## MgZrIrRh intermetallic (space group F-43m, no. 216), on the lattice of MgTiIrRh
r²SCAN results
remark: without LO-TO splitting
ω_max(Γ): 355 cm^-1

## scandium niobium nitride (ScNbN2) (space group R3m, no. 160)
HSE results
directional harmonic mean hole mass ⟨1/mh*⟩⁻¹: 0.114 m0

## URb3I2Cl6 (space group C2/m, no. 12)
r²SCAN+U shifted to the HSE06 gap results
calculated absorption edge offset above Eg: 0.04 eV
photon energy at which the direct absorption coefficient reaches 10 μm⁻¹: 1.83 eV
direct optical absorption coefficient α at λ = 589 nm: 13 per μm
ideal solar conversion efficiency of a 0.5 micron thick PV cell without phonon-assisted absorption: 26.4 %

## PdPtF6 (space group P21/c), at 300 K
r²SCAN results
single-grain lattice thermal conductivity κl (a axis, 100 nm grain): 5.2 W/mK
single-grain lattice thermal conductivity κl (b axis, 100 nm grain): 5.9 W/mK
phonon thermal conductivity in the c direction inside one 100 nm grain: 5.0 W/mK

## amorphous C29N25H23Si23 at 2.001 g/cm³
r²SCAN+rVV10 results
remark: a learned potential made the glass
harmonic heat capacity at 500 K: 1.22 kJ/(kg K)
harmonic heat capacity at 600 K: 1.33 kJ/(kg K)

## lanthanum cobalt silicide (LaCo2Si4) (space group Pnma, no. 62)
r²SCAN results
La 5d electron count per atom (filled states): 2.4
DOS-weighted average of E − EF over occupied La 5d states: -3.30 eV
La 4f electron count per atom (filled states): 0.2
DOS-weighted average of E − EF over occupied La 4f states: -2.05 eV
Co 3d electron count per atom (filled states): 8.1
DOS-weighted average of E − EF over occupied Co 3d states: -2.40 eV

## chromium rhodium tantalum oxide (CrRhTaO6) (space group P4_2nm, no. 102)
r²SCAN+U results
Cr 3d electron count per atom (filled states): 4.0
DOS-weighted average of E − EF over occupied Cr 3d states: -2.96 eV
Rh 4d electron count per atom (filled states): 7.0
DOS-weighted average of E − EF over occupied Rh 4d states: -3.29 eV
Ta 5d electron count per atom (filled states): 2.3
DOS-weighted average of E − EF over occupied Ta 5d states: -5.21 eV

## ScAlO3 (space group P21/m), at 600 K
r²SCAN results
single-grain lattice thermal conductivity κl (a axis, 100 nm grain): 7.5 W/mK
single-grain lattice thermal conductivity κl (b axis, 100 nm grain): 12 W/mK
phonon thermal conductivity in the c direction inside one 100 nm grain: 7.2 W/mK

## PdAl2 intermetallic (space group I4/mmm, no. 139)
r²SCAN results
Re εr at 633 nm wavelength: -1.3
imaginary permittivity ε″ at 633 nm: 17

## copper magnesium gallium selenide (CuMg2GaSe4) (space group I-42m, no. 121)
r²SCAN results
ordinary refractive index: 2.513
refractive index for light polarized along the c axis: 2.405

## Y5Ge4 (space group Cmce)
r²SCAN results
critical temperature for superconductivity with Coulomb parameter μ* = 0.10: 1.7 K
critical temperature for superconductivity with Coulomb parameter μ* = 0.16: 0.53 K

## ZrCuGa (space group F-43m), neutral Zr-on-Ga antisite, 48-atom cell, from the pure elements
HSE results
remark: doubtful: it includes the strain energy of another functional's geometry
defect formation energy: 4.37 eV

## WMo2Ru2 intermetallic (space group I4mm, no. 107)
v2-sregTM results
density of states N(E) averaged over approximately EF ± 0.2 eV: 0.943 states/eV per atom

## In5P2As2Sb (space group Cm), neutral Sb-on-In antisite (next to 3 P and 1 Sb), 30-atom cell, from the pure elements
GGA-PBEsol results
defect formation energy: 1.65 eV

## gadolinium platinum silicide (GdPtSi) (space group I4_1md, no. 109)
r²SCAN results
bulk modulus B0: 129 GPa

## BaPd3Ga2 intermetallic (space group P6/mmm, no. 191)
r²SCAN results
bulk modulus B0: 102 GPa

## LaCmO2Cl2 (space group P4mm, no. 99)
r²SCAN results
electron effective mass: 1.10 m0

## ErMg(110) on BP(110)
r²SCAN+rVV10 results
minimum interfacial distance: 2.35 Å
interface dipole: -1.63 eV

## uranium arsenide (UAs2) (space group Pnma, no. 62)
r²SCAN results
average volume of uranium atoms by Bader partitioning: 20.4 Å³
average volume of arsenic atoms by Bader partitioning: 23.0 Å³

## copper beryllium gallium telluride (CuBe2GaTe4) (space group I-42m, no. 121), holes
HSE06 with spin–orbit coupling results
thermopower S with 1e+18 carriers/cm³ at 600 K: 516 μV/K
thermopower S with 1e+19 carriers/cm³ at 600 K: 325 μV/K
thermopower S with 1e+20 carriers/cm³ at 600 K: 164 μV/K
thermopower S with 1e+21 carriers/cm³ at 600 K: 59 μV/K

## strontium lanthanum oxide (Sr2La2O5) (space group Cmcm, no. 63)
r²SCAN results
ρ: 5.62 g/cm^3
atomization energy per atom: 6.16 eV atom⁻¹

## Pb3Fe3Ru3TiHf2 (space group Imm2, no. 44)
SevenNet-0 (machine-learned potential) results
remark: without LO-TO splitting
ω_max(Γ): 238 cm^-1

## titanium sulfide (TiS) (space group I4_1md, no. 109)
r²SCAN results
mean atomic volume: 14.8 Å³ per atom
expt.: TiS (R-3m): volume = 14.86 Å³/atom (diffraction)

## zinc arsenide (ZnAs2) (space group P4_32_12, no. 96), electron self-trapping
r²SCAN results
remark: no self-trapped carrier was found
polaron self-trapping energy: 0.00 eV